First-principles data

Q: What does DFT (r2SCAN) give for orthorhombic calcium gallium oxide Ca2Ga2O5 (Ima2)?
A: The density at 300 K is 4.51 g/cm³, the static bulk modulus is 145 GPa, the bulk modulus at 0 K is 140 GPa, the bulk modulus at 300 K is 137 GPa, the heat capacity at constant pressure at 300 K is 180.9 J/(mol K) and the specific heat at 300 K is 0.604 J/(g K).

Q: What does r²SCAN+rVV10 give for hexagonal gallium monotelluride (GaTe) (P63/mmc)?
A: The density at 300 K is 5.33 g/cm³, the static bulk modulus is 23 GPa, the bulk modulus at 0 K is 22 GPa, the bulk modulus at 300 K is 20 GPa, the heat capacity at constant pressure at 300 K is 48.0 J/(mol K) and the specific heat at 300 K is 0.243 J/(g K).
In experiments on GaTe (C2/m), the bulk modulus is 30 GPa (lattice constants under pressure) and the heat capacity is 49.4 J/(mol K) (298 K). In experiments on GaTe (monoclinic, C2/m), the density is 5.44 g/cm³.

Task: estimate the DFT (r2SCAN) result for BaCu2O3 (Cmmm).
Answer: density at 300 K 5.72 g/cm³, static bulk modulus 85 GPa, bulk modulus at 0 K 83 GPa, bulk modulus at 300 K 81 GPa, heat capacity at constant pressure at 300 K 128.4 J/(mol K) and specific heat at 300 K 0.411 J/(g K)

Q: What does DFT (r2SCAN) give for orthorhombic AgCu2PS4 (Pmn21)?
A: The density at 300 K is 4.37 g/cm³, the static bulk modulus is 77 GPa, the bulk modulus at 0 K is 75 GPa, the bulk modulus at 300 K is 72 GPa, the heat capacity at constant pressure at 300 K is 180.8 J/(mol K) and the specific heat at 300 K is 0.459 J/(g K).

Task: estimate the r²SCAN+rVV10 result for monoclinic vanadium(IV) telluride (VTe2) (C2/m).
Answer: density at 300 K 6.45 g/cm³, static bulk modulus 32 GPa, bulk modulus at 0 K 31 GPa, bulk modulus at 300 K 30 GPa, heat capacity at constant pressure at 300 K 74.1 J/(mol K) and specific heat at 300 K 0.242 J/(g K)
As measured, VTe2 (C2/m) has a heat capacity of 74.37 J/(mol K) (298.15 K, calorimetry).

Q: What does r²SCAN+rVV10 give for elemental bismuth-I (Bi)?
A: The density at 300 K is 9.66 g/cm³, the static bulk modulus is 31 GPa, the bulk modulus at 0 K is 31 GPa, the bulk modulus at 300 K is 28 GPa, the heat capacity at constant pressure at 300 K is 25.0 J/(mol K) and the specific heat at 300 K is 0.120 J/(g K).
Measurements on it find a density of 9.8 g/cm³ (A7, 293 K), a bulk modulus of 30 GPa and a heat capacity of 6.2 cal/(mol K) (rhombohedral).

Q: What does DFT (r2SCAN) give for hexagonal lanthanum rhodium boride LaRh3B2 (P6/mmm)?
A: The density at 300 K is 9.41 g/cm³, the static bulk modulus is 208 GPa, the bulk modulus at 0 K is 204 GPa, the bulk modulus at 300 K is 199 GPa, the heat capacity at constant pressure at 300 K is 136.2 J/(mol K) and the specific heat at 300 K is 0.291 J/(g K).

Q: What does r²SCAN+rVV10 give for rhombohedral Bi3SbTe6 (R-3m)?
A: The density at 300 K is 7.19 g/cm³, the static bulk modulus is 28 GPa, the bulk modulus at 0 K is 27 GPa, the bulk modulus at 300 K is 24 GPa, the heat capacity at constant pressure at 300 K is 249 J/(mol K) and the specific heat at 300 K is 0.164 J/(g K).

Q: What does DFT (r2SCAN) give for LiTaO2 (P63/mmc)?
A: The density at 300 K is 9.48 g/cm³, the static bulk modulus is 165 GPa, the bulk modulus at 0 K is 159 GPa, the bulk modulus at 300 K is 155 GPa, the heat capacity at constant pressure at 300 K is 77.2 J/(mol K) and the specific heat at 300 K is 0.350 J/(g K).

Task: estimate the DFT (r2SCAN) result for AgGaSeS (I212121).
Answer: density at 300 K 5.15 g/cm³, static bulk modulus 61 GPa, bulk modulus at 0 K 60 GPa, bulk modulus at 300 K 59 GPa, heat capacity at constant pressure at 300 K 93.6 J/(mol K) and specific heat at 300 K 0.324 J/(g K)

Task: estimate the DFT (r2SCAN) result for epsilon-Cu3Sn (Pmmn).
Answer: density at 300 K 8.99 g/cm³, static bulk modulus 123 GPa, bulk modulus at 0 K 120 GPa, bulk modulus at 300 K 112 GPa, heat capacity at constant pressure at 300 K 101.2 J/(mol K) and specific heat at 300 K 0.327 J/(g K)
Measurements on it find a density of 8.9 g/cm³ (orthorhombic Cu3Ti type), a bulk modulus of 113.8 GPa (ultrasonic pulse-echo) and a heat capacity of 101 J/(mol K) (orthorhombic Cu3Ti type).

Task: estimate the DFT (r2SCAN) result for monoclinic calcium tantalum oxide Ca3Ta2O8 (C2/c).
Answer: density at 300 K 5.49 g/cm³, static bulk modulus 109 GPa, bulk modulus at 0 K 106 GPa, bulk modulus at 300 K 104 GPa, heat capacity at constant pressure at 300 K 254 J/(mol K) and specific heat at 300 K 0.416 J/(g K)